DFT results

Formula  Space group  Theory  Energy of formation [eV per atom]  lab value
FeSeF7  P-3m1  r²SCAN+U+rVV10  -2.14  -
WVBaO6  C2  r²SCAN+U  -2.65  -
Pt3NiSc4Sb4  P-43m  r2SCAN  -1.23  -
TlPuBr4  C2/m  r²SCAN+rVV10  -1.56  -
CuHfSiAs  P4/nmm  PBEsol  -0.60  -
larnite (dicalcium silicate)  -  r2SCAN  -3.31  formation enthalpy = -2308 kJ/mol (powder, 298 K, high-temperature oxide melt solution calorimetry)
β-CsSiH3  -  r2SCAN  -0.21  -
Na2NbBr6  R-3  r²SCAN+rVV10  -1.34  -
GaInSc2N4  R-3m  PET-OMAD-S (machine-learned potential)  -1.01  -
Sr3Ca7Pd4  C2/m  r2SCAN  -0.38  -
VGa2I8  C2/m  r²SCAN+U+rVV10  -0.60  -
ZnCu2GeSeSTe2  Cm  MACE-MPA-0 (machine-learned potential)  -0.29  -
Zn3HgBeS5  R3m  PET-OMat-S+D3(BJ) (machine-learned potential)  -0.72  -
In2CuPSe2  I-4m2  HSE06  -0.51  -
PuHg2Rb2Te4  C2/m  r²SCAN+rVV10  -0.89  -
Sr4N2Br  R-3m  r²SCAN+rVV10  -1.20  -